Calculated properties

r2SCAN meta-GGA run on Pd₅AuAgIn₅ (Cm) finished: V/N = 20.6 A^3/atom
r2SCAN meta-GGA run on Sc₈As₃PSe₄ (R-3m) finished: V/N = 20.3 A^3/atom
r2SCAN+rVV10 run on LiTlCdTe2 (C2/m) finished: V/N = 30.6 A^3/atom
PET-OMAD-S (machine-learned potential) run on α-zinc pyrovanadate, 3 GPa finished: V/N = 12.5 A^3/atom [expt.: Zn2V2O7 (C2/m) at ambient pressure: volume = 12.71 Å³/atom (diffraction)]
r2SCAN+rVV10 run on NaSn₂Sb₂ (C2/m) finished: V/N = 30.3 A^3/atom
r2SCAN+rVV10 run on Cu2HgSiS4 (I-42m) finished: V/N = 18.9 A^3/atom
HSE06+D3 run on TaWReSe₆ (P1) finished: V/N = 19.2 A^3/atom
SevenNet-0 (machine-learned potential) run on Mn₃Fe₃PdNi (Cmcm), 3 GPa finished: V/N = 12.3 A^3/atom